Simulation summary

- tetragonal Ti2RuCu [P4/mmm]: r²SCAN E_above_hull 78 meV per atom, cohesive energy per atom 5.30 eV/atom, density of states at the Fermi level 0.97 per eV per atom, bare electronic specific heat coefficient γ 9.20 mJ/(mol K²), density ρ 7.54 g/cc
- cubic ZrAgAuIn [F-43m]: r²SCAN E_above_hull 112 meV per atom, cohesive energy per atom 3.95 eV/atom, density of states at the Fermi level 0.36 per eV per atom, bare electronic specific heat coefficient γ 3.40 mJ/(mol K²), density ρ 10.99 g/cc, DFT+SOC formation energy -0.366 eV/atom
- Y2HfNbN4 [P2/m]: r²SCAN E_above_hull 56 meV per atom, cohesive energy per atom 6.79 eV/atom, density of states at the Fermi level 0.32 per eV per atom, bare electronic specific heat coefficient γ 6.00 mJ/(mol K²), density ρ 8.34 g/cc, DFT+SOC formation energy -1.762 eV/atom
- tetragonal TbCu2Si2 [I4/mmm]: r²SCAN E_above_hull 0.0 meV per atom, density of states at the Fermi level 0.23 per eV per atom, bare electronic specific heat coefficient γ 2.75 mJ/(mol K²), density ρ 7.29 g/cc
- orthorhombic MgIn2Sn5 [Imm2]: r²SCAN E_above_hull 158 meV per atom, cohesive energy per atom 2.74 eV/atom, density of states at the Fermi level 0.50 per eV per atom, bare electronic specific heat coefficient γ 9.36 mJ/(mol K²), density ρ 6.70 g/cc, DFT+SOC formation energy 0.112 eV/atom
- monoclinic La3Zn2As6 [C2/m]: r²SCAN E_above_hull 16 meV per atom, cohesive energy per atom 4.00 eV/atom, density of states at the Fermi level 0.10 per eV per atom, bare electronic specific heat coefficient γ 2.6 mJ/(mol K²), density ρ 6.45 g/cc
- monoclinic SrNi2BiSb [P2_1/m]: r²SCAN E_above_hull 60 meV per atom, cohesive energy per atom 3.64 eV/atom, density of states at the Fermi level 0.55 per eV per atom, bare electronic specific heat coefficient γ 6.50 mJ/(mol K²), density ρ 8.22 g/cc, DFT+SOC formation energy -0.428 eV/atom
- MgNi2Ga5 [Immm]: r²SCAN E_above_hull 111 meV per atom, cohesive energy per atom 3.36 eV/atom, density of states at the Fermi level 0.34 per eV per atom, bare electronic specific heat coefficient γ 6.32 mJ/(mol K²), density ρ 6.55 g/cc
- orthorhombic Ba3PdAs4 [Immm]: r²SCAN+rVV10 E_above_hull 67 meV per atom, cohesive energy per atom 3.99 eV/atom, density of states at the Fermi level 0.22 per eV per atom, bare electronic specific heat coefficient γ 4.16 mJ/(mol K²), density ρ 5.63 g/cc
- trigonal Ba3Cu2Zn2As4 [P-3m1]: r²SCAN+rVV10 E_above_hull 21 meV per atom, cohesive energy per atom 3.64 eV/atom, density of states at the Fermi level 0.03 per eV per atom, bare electronic specific heat coefficient γ 0.7 mJ/(mol K²), density ρ 6.03 g/cc
- IrGe [Pnma]: r²SCAN E_above_hull 0.0 meV per atom, cohesive energy per atom 5.84 eV/atom, density of states at the Fermi level 0.51 per eV per atom, bare electronic specific heat coefficient γ 2.42 mJ/(mol K²), density ρ 14.08 g/cc, DFT+SOC formation energy -0.311 eV/atom [lab value: Sommerfeld coefficient = 3.52 mJ/(mol K²) (below 6 K, from the heat capacity, on a polycrystal), formation enthalpy = -66.21 kJ/mol (direct synthesis calorimetry)]
- NbPt2Cu [P4/mmm]: r²SCAN E_above_hull 98 meV per atom, cohesive energy per atom 5.93 eV/atom, density of states at the Fermi level 0.63 per eV per atom, bare electronic specific heat coefficient γ 5.92 mJ/(mol K²), density ρ 15.3 g/cc, DFT+SOC formation energy -0.495 eV/atom
- tetragonal BiPdIrO6 [P4_2nm]: r²SCAN E_above_hull 94 meV per atom, cohesive energy per atom 4.18 eV/atom, density of states at the Fermi level 0.26 per eV per atom, bare electronic specific heat coefficient γ 5.49 mJ/(mol K²), density ρ 9.17 g/cc, DFT+SOC formation energy -0.739 eV/atom
- orthorhombic Cu2AlCl6 [Ibam]: r²SCAN+rVV10 E_above_hull 47 meV per atom, cohesive energy per atom 3.40 eV/atom, density of states at the Fermi level 0.37 per eV per atom, bare electronic specific heat coefficient γ 7.92 mJ/(mol K²), density ρ 2.78 g/cc
- trigonal HfTa3C2As2 [P3m1]: r²SCAN E_above_hull 1 meV per atom, cohesive energy per atom 7.20 eV/atom, density of states at the Fermi level 0.23 per eV per atom, bare electronic specific heat coefficient γ 4.32 mJ/(mol K²), density ρ 12.8 g/cc, DFT+SOC formation energy -0.797 eV/atom
- tetragonal ZrAuAl2 [P4/mmm]: r²SCAN E_above_hull 33 meV per atom, cohesive energy per atom 4.68 eV/atom, density of states at the Fermi level 0.39 per eV per atom, bare electronic specific heat coefficient γ 3.68 mJ/(mol K²), density ρ 8.17 g/cc, DFT+SOC formation energy -0.621 eV/atom
- hexagonal PrPdAl [P-62m]: r²SCAN E_above_hull 8 meV per atom, density of states at the Fermi level 0.59 per eV per atom, bare electronic specific heat coefficient γ 4.14 mJ/(mol K²), density ρ 7.06 g/cc
- monoclinic CmCH [C2/m]: r²SCAN E_above_hull 0.0 meV per atom, cohesive energy per atom 5.04 eV/atom, density of states at the Fermi level 0.24 per eV per atom, bare electronic specific heat coefficient γ 0.67 ×10⁻⁴ k_B/K per atom, density ρ 10.39 g/cc, total moment μ_tot 0.00 μB per formula unit
- rhombohedral V2MoCr [R-3m]: r²SCAN E_above_hull 61 meV per atom, cohesive energy per atom 4.63 eV/atom, density of states at the Fermi level 0.77 per eV per atom, bare electronic specific heat coefficient γ 7.28 mJ/(mol K²), density ρ 7.65 g/cc
- rhombohedral Sc4Au3Ge [R-3m]: r²SCAN E_above_hull 57 meV per atom, cohesive energy per atom 4.61 eV/atom, density of states at the Fermi level 0.50 per eV per atom, bare electronic specific heat coefficient γ 9.44 mJ/(mol K²), density ρ 9.05 g/cc, DFT+SOC formation energy -0.849 eV/atom
- tetragonal LaNiPdGa2 [P4/nmm]: r²SCAN E_above_hull 14 meV per atom, cohesive energy per atom 4.39 eV/atom, density of states at the Fermi level 0.63 per eV per atom, bare electronic specific heat coefficient γ 7.45 mJ/(mol K²), density ρ 7.94 g/cc
- tetragonal La4Rh2Pd [I-42d]: r²SCAN E_above_hull 0.0 meV per atom, cohesive energy per atom 5.14 eV/atom, density of states at the Fermi level 0.21 per eV per atom, bare electronic specific heat coefficient γ 3.50 mJ/(mol K²), density ρ 7.74 g/cc
- orthorhombic MoCoB [Pnma]: r²SCAN E_above_hull 5 meV per atom, cohesive energy per atom 5.90 eV/atom, density of states at the Fermi level 0.26 per eV per atom, bare electronic specific heat coefficient γ 1.86 mJ/(mol K²), density ρ 9.11 g/cc
- tetragonal SrEu2SbBr3 [P4/mmm]: r²SCAN+rVV10 E_above_hull 52 meV per atom, cohesive energy per atom 3.96 eV/atom, density of states at the Fermi level 0.016 per eV per atom, bare electronic specific heat coefficient γ 0.28 mJ/(mol K²), density ρ 4.98 g/cc, DFT+SOC formation energy -1.954 eV/atom
- orthorhombic Y2Mg2In [Cmmm]: r²SCAN E_above_hull 103 meV per atom, cohesive energy per atom 3.07 eV/atom, density of states at the Fermi level 0.62 per eV per atom, bare electronic specific heat coefficient γ 7.30 mJ/(mol K²), density ρ 4.34 g/cc
- YCd3 [Cmcm]: r²SCAN E_above_hull 0.0 meV per atom, cohesive energy per atom 2.16 eV/atom, density of states at the Fermi level 0.46 per eV per atom, bare electronic specific heat coefficient γ 4.28 mJ/(mol K²), density ρ 7.59 g/cc
- Fe2Rh5Zn [I4/mmm]: r²SCAN E_above_hull 124 meV per atom, cohesive energy per atom 4.90 eV/atom, density of states at the Fermi level 0.69 per eV per atom, bare electronic specific heat coefficient γ 13.04 mJ/(mol K²), density ρ 10.69 g/cc
- monoclinic Y6Sb5S [C2/m]: r²SCAN+rVV10 E_above_hull 16 meV per atom, cohesive energy per atom 5.13 eV/atom, density of states at the Fermi level 0.19 per eV per atom, bare electronic specific heat coefficient γ 5.3 mJ/(mol K²), density ρ 5.78 g/cc, DFT+SOC formation energy -1.540 eV/atom
- tetragonal SrRuRhAs2 [I-4m2]: r²SCAN E_above_hull 0.0 meV per atom, cohesive energy per atom 4.72 eV/atom, density of states at the Fermi level 0.36 per eV per atom, bare electronic specific heat coefficient γ 4.20 mJ/(mol K²), density ρ 7.31 g/cc
- TbPt2Si [Pnma]: r²SCAN (remark: 4f levels left out) E_above_hull 0.0 meV per atom, density of states at the Fermi level 0.36 per eV per atom, bare electronic specific heat coefficient γ 3.40 mJ/(mol K²), density ρ 13.69 g/cc, DFT+SOC formation energy -1.224 eV/atom
- tetragonal Sr2Pd4AuAs3 [P-4m2]: r²SCAN E_above_hull 68 meV per atom, cohesive energy per atom 3.95 eV/atom, density of states at the Fermi level 0.43 per eV per atom, bare electronic specific heat coefficient γ 10.2 mJ/(mol K²), density ρ 8.37 g/cc, DFT+SOC formation energy -0.748 eV/atom
- orthorhombic Ba2InSi [Amm2]: r²SCAN E_above_hull 43 meV per atom, cohesive energy per atom 3.30 eV/atom, density of states at the Fermi level 0.48 per eV per atom, bare electronic specific heat coefficient γ 4.52 mJ/(mol K²), density ρ 4.71 g/cc